[PBEsol] ZnHfN2 [P3m1], Ge substituting for N (6-fold site), 1 in 18: calculated largest energy gap near the Fermi level = 0.779 eV
[M08-SO] Sb2SeTe2 [Pnma] (remark: doubtful): calculated largest energy gap near the Fermi level = 2.732 eV, calculated energy gap between occupied and unoccupied states = 2.732 eV [experiment: Sb2SeTe2 (alloy, R-3m): band gap = 0.42 eV (98 K, FTIR)]
[r2SCAN] zinc-blende GaP, Na-for-Ga substitution, x_Na = 6.25% (remark: doubtful: the moment doesn't fit the electron count, so bands are partly filled on this k-mesh): calculated largest energy gap near the Fermi level = 1.641 eV, calculated energy gap between occupied and unoccupied states = 0.000 eV [experiment: GaP (F-43m): band gap = 2.24 eV (p-type)]
[HSE06] Al5Ga2N7 [C2/m], O-for-N substitution (next to 5 Al and 1 Ga), x_O = 3.57%: calculated largest energy gap near the Fermi level = 4.125 eV, calculated energy gap between occupied and unoccupied states = 0.000 eV
[HSE06] K3H2F [Immm], Se-for-F substitution, 1 in every 5 substituted: calculated largest energy gap near the Fermi level = 3.526 eV, calculated energy gap between occupied and unoccupied states = 1.138 eV, total magnetic moment per cell = 1 μB
[PBE0] Ga5TiIn3Sb9 [Cc], well-separated dopants: calculated largest energy gap near the Fermi level = 1.633 eV, calculated energy gap between occupied and unoccupied states = 1.633 eV, total magnetic moment per cell = 2 μB, maximum local spin moment = 0.976 μB
[HISS] SrB2PtO6 [R-3], Ge-for-B substitution, x_Ge = 7.14% (remark: doubtful: the run may have ended in a false, metastable or unconverged electronic or spin state): calculated largest energy gap near the Fermi level = 4.004 eV, calculated energy gap between occupied and unoccupied states = 0.000 eV
[B1WC] Li3Cs2At5 [C2/m], Mn-for-Li substitution (6-fold site), 1 in every 9 substituted: calculated largest energy gap near the Fermi level = 2.087 eV, calculated energy gap between occupied and unoccupied states = 1.169 eV, total magnetic moment per cell = 6 μB, maximum local spin moment = 4.851 μB